Calculated properties

Ti2CF2 (space group P-3m1) / DFT (PBEsol) / net magnetization 0.00 μB per atom
HfTa3Al2C2 (space group P3m1, No. 156) / PET-OMat-S (machine-learned potential) / elastic stiffness coefficient c44 123.8 GPa / Poisson's ratio ν_H in the Hill approximation 0.239 / isotropic aggregate V_P 5.369 km/s / S-wave velocity of the polycrystalline material 3.145 km/s / elastic Debye temperature θ_D 420.7 K
BiOI (space group P4/nmm) / DFT (PBE) / D_calc 6.92 g/cc / formation energy with respect to competing phases -28 meV atom⁻¹ / E_coh per atom 3.28 eV/atom; vs experiment: density 7.922 g/cm³
Lu2Sc2Hf3O12 (space group P-1, No. 2) / DFT (PBE) / D_calc 8.20 g/cc / formation energy with respect to competing phases 11 meV atom⁻¹ / E_coh per atom 7.36 eV/atom
Na2BeTiO4 (space group Pc, No. 7) / r2SCAN meta-GGA / net magnetization 0.00 μB per atom
OsO2 (space group P42/mnm, No. 136), external pressure of 10 GPa / DFT (PBEsol) / lattice parameter a 4.397 angstrom / c-axis length 3.165 angstrom / D_calc 12.06 g/cc / mean nearest-neighbor separation 1.923 angstrom / shortest Os–neighbor distance in the first coordination shell 1.923 angstrom / maximum first-shell bond length around osmium 1.978 angstrom; vs experiment: OsO2 (tetragonal, P42/mnm) at ambient pressure: a = 4.51, c = 3.19 Å, density 11.4 g/cm³ (298 K)
MoTi2N3 (space group I4/mmm, No. 139) / PET-OMAD-S (machine-learned potential) / minimum optical phonon frequency ω_min at the Γ point (imaginary modes negative) -34.09 cm^-1
Cs6CdPb8 (space group R-3, No. 148) / r2SCAN+rVV10 / atomic volume 47.5 Å3/atom
InHfF7 (space group Cmcm, No. 63) / r2SCAN meta-GGA / D_calc 4.89 g/cc / formation energy with respect to competing phases 39 meV atom⁻¹ / E_coh per atom 5.13 eV/atom
GaHf2GeTe2 (space group P-4m2) / DFT (PBEsol) / intrinsic resistivity at 300 K 18.8 μΩ·cm
NaZrHO2 (space group P4mm, No. 99) / r2SCAN+rVV10 / theoretical band gap 3.43 eV
Cs2ZrCl6 (space group P-3m1, No. 164) / r2SCAN+rVV10 / D_calc 3.52 g/cc / E_coh per atom 4.11 eV/atom; vs experiment: Cs2ZrCl6 (cubic, Fm-3m): density 3.33 g/cm³
FrFeMo2O8 (space group P-3, No. 147) / r2SCAN+U / D_calc 4.36 g/cc / formation energy with respect to competing phases -15 meV atom⁻¹
LaYOs4B4 (space group F222) / r2SCAN meta-GGA / net magnetization 0.00 μB per atom
BeO (space group Fm-3m, No. 225) / HSE06@PBE / theoretical band gap 10.42 eV; vs experiment: BeO (wurtzite, P63mc): band gap 10.6 eV
AuVCl6 (space group P-1, No. 2) / r2SCAN+rVV10 / atomic volume 22.7 Å3/atom
Nb (space group Im-3m) / r2SCAN meta-GGA / intrinsic resistivity at 300 K 19.2 μΩ·cm; vs experiment: resistivity 14.6 μΩ cm (bcc)
gamma-Ni2SiO4, +2.4% biaxial strain parallel to (111) / DFT (PBEsol) (remark: doubtful) / energy difference ΔE with respect to the unstrained lattice 10.48 meV atom⁻¹
V2O2F (space group C2/c) / r2SCAN meta-GGA / D_calc 4.78 g/cc / formation energy with respect to competing phases 25 meV atom⁻¹ / E_coh per atom 5.85 eV/atom
BaRuO2N (space group Cmcm, No. 63) / r2SCAN+rVV10 / net magnetization 0.05 μB per atom
HgZn3Se2Te2 (space group Pmm2, No. 25), under uniaxial strain of +1.5% in the [100] direction / WC / directionally averaged hole effective mass (harmonic mean) 0.097 m0
AlScIn2N4 (space group I-4m2, No. 119) / PET-OMat-S (machine-learned potential) / formation energy from the elements -0.54 eV/atom
Mg2ZnO3 (space group Pmmm, No. 47) / rigid-ion Morse (force field) / atomic volume 9.4 Å3/atom
Cs3Li3Sb2 (space group R-3m, No. 166) / r2SCAN meta-GGA / net magnetization 0.00 μB per atom